First-principles data

formula; space group; case; functional; remark; result; lab value
monoclinic TaNb5Te12 (tantalum niobium telluride); C2/m; -; r2SCAN+rVV10; -; theoretical electronic band gap 0.00 eV; -
pyrite-type osmium diselenide; -; -; r²SCAN; -; average volume per atom 17.8 Å^3/atom; volume = 17.52 Å³/atom (diffraction)
trigonal Cs3TlCd2Br8 (cesium thallium cadmium bromide); P-3m1; -; r2SCAN+rVV10; -; "per-atom electron population of the occupied Cs(5p) states 6.0; cesium 5p band centre (filled states only, valence band top at zero) -7.41 eV; per-atom electron population of the occupied Tl(6s) states 1.9; thallium 6s band centre (filled states only, valence band top at zero) -3.37 eV; per-atom electron population of the occupied Tl(6p) states 0.9; per-atom electron population of the occupied Cd(4d) states 10"; -
monoclinic CsTeSe3; P21/c; point defect Sb_Se, site 4e at 0.45 0.2 0.58; r2SCAN+rVV10 with HSE06 band edges; -; "ZPL position for electron capture by a center of charge 0 1.05 eV; structural relaxation energy after a defect of charge 0 captures an electron 0.30 eV; mean energy of the phonons coupled to electron capture by a center of charge 0 13 meV; lower bound on the Huang–Rhys factor S for electron capture in charge state 0 22.4; classical electron capture barrier for charge state 0 0.47 eV; peak emission energy Eem for electron capture at charge 0 (if radiative) 0.75 eV"; -
orthorhombic Sr2CdAs2 (strontium cadmium arsenide); Cmc21; electron transport; r2SCAN + spin-orbit coupling; -; "Seebeck coefficient α for a doping density of 1e+18/cm³ at 900 K -406 μV/K; Seebeck coefficient α for a doping density of 1e+19/cm³ at 900 K -222 μV/K; Seebeck coefficient α for a doping density of 1e+20/cm³ at 900 K -107 μV/K"; -
gamma′-Ni3Ga; -; -; OFR2; -; formation energy -0.29 eV/atom; -
cubic potassium hexachloromanganate(IV); Fm-3m; point defect S_Cl, 1 in 24; HSE06; doubtful; "theoretical largest gap near EF 0.868 eV; theoretical HOMO-LUMO energy gap ΔEHL 0.868 eV"; -
monoclinic intermetallic PdAu6In2; C2/m; -; r²SCAN; -; "colour parameter L* 84; CIELAB a* 4; CIELAB b* 8; C* value in CIELAB color space 9"; -
tetragonal intermetallic ZrTi2Al4; I4/mmm; -; r²SCAN; -; "ε2^inter(0.5 eV) 46; ε2^inter(0.75 eV) 31; ε2^inter(1 eV) 32; ε2^inter(1.25 eV) 24; ε2^inter(1.5 eV) 24; ε2^inter(2 eV) 20"; -
La2AlN3; C2/c; holes; r2SCAN + spin-orbit coupling; -; "peak τ-scaled power factor σS²/τ at 300 K 13 ×10¹⁰ W/(m K² s); peak τ-scaled power factor σS²/τ at 600 K 23 ×10¹⁰ W/(m K² s); peak τ-scaled power factor σS²/τ at 900 K 29 ×10¹⁰ W/(m K² s)"; -
monoclinic Eu2Cr2O7 (europium chromium oxide); C2/m; -; HSE06; -; theoretical smallest valence-to-conduction band separation at the same k-point 1.07 eV; -
rhombohedral intermetallic Nb3Fe8Ir; R3m; -; r²SCAN; -; DOS at EF 0.92 per eV per atom; -
ScHfP2; I41/amd; (110) surface, 9.2 Å film; PBEsol; -; D(E) averaged from about 0.2 eV below to about 0.2 eV above EF 0.345 states/eV per atom; -
rutile TaO2; P42/mnm; -3.6% biaxial strain in the (110) plane; PET-MAD-S 1.6 (machine-learned potential); -; average volume per atom 11.0 Å^3/atom; unstrained TaO2 (I41/a): volume = 11.31 Å³/atom (diffraction)
nickelphosphide (trinickel phosphide); -; interchange of one Ni atom and one P atom, charge: 0; r²SCAN; -; formation energy of a close antisite pair 1.96 eV; -
Ir2PdGa3; P4/mmm; (101) surface, 8.4 Å film; PBEsol; -; surface energy 1.93 J m⁻²; -
tetragonal intermetallic Cr2CoGa; P4/mmm; -; r²SCAN; -; "ρ 7.78 g/cc; energy relative to competing phases 22 meV atom⁻¹; crystal binding energy relative to isolated atoms 3.71 eV/atom; density of states at the Fermi energy 0.19 per eV per atom"; -
Cmcm TaB(001) on C2/c Lu2SiO5(20-1); -; -; r2SCAN+rVV10; this method failed a lab check: work of separation; work of separation 1.62 J m⁻²; -
YAg2CuF8; P-1; -; r2SCAN+U; -; "free-carrier plasma frequency 0.63 eV; RMS Fermi velocity 0.84 ×10⁵ m/s; ρ0λ product 112 ×10⁻¹⁶ Ω m²; smallest intraband plasma frequency 0.34 eV; largest principal plasma frequency 0.88 eV; product of bulk resistivity and mean free path (ρ0λ) along the optimal axis 60.4 ×10⁻¹⁶ Ω m²"; -
orthorhombic BaInI3 (barium indium iodide); Pnma; -; an estimate of Ce³⁺'s light (PBEsol ΔSCF and a learned potential's force constants, scaled to measurement); -; estimated Ce³⁺ 5d→4f emission energy 3.18 eV; -
YPt4Al3; R-3m; -; r²SCAN; metallic, and in good metals electrons carry most of the heat; "K/G 2.16; speed of longitudinal sound waves 4.52 km/s; transverse wave speed cT 2.42 km/s; average sound velocity 2.70 km/s; characteristic Debye temperature Θ 314 K; amorphous limit of the lattice thermal conductivity 0.79 W/m·K"; -
GaGeSe; R-3m; at 600 K; r2SCAN+rVV10; -; "median velocity of phonons carrying heat along the best-conducting direction 1.7 km/s; median phonon lifetime (heat-carrying modes, κ_max direction) 19 ps"; -
orthorhombic intermetallic Gd3Os; Pnma; -; r²SCAN; -; ρλ along the worst axis 60.5 ×10⁻¹⁶ Ω m²; -
Am4OBr6; P63mc; -; r2SCAN+rVV10; -; "ab-plane effective electron mass 0.29 mₑ; electron mass parallel to the c-axis 0.26 mₑ"; -